Within GGA-PBEsol, rhombohedral Al4C3 [R-3m] (+1.2% uniaxial strain along [11-20]) is found to have a volume of 11.6 Å3/atom. As measured, unstrained Al4C3 (R-3m) has a volume of 11.42 Å³/atom (diffraction). Within DFT-LDA, HfAuAg2 [I4/mmm] (remark: doubtful: it includes the strain energy of another functional's geometry) is found to have a ΔH_f of -0.19 eV atom⁻¹.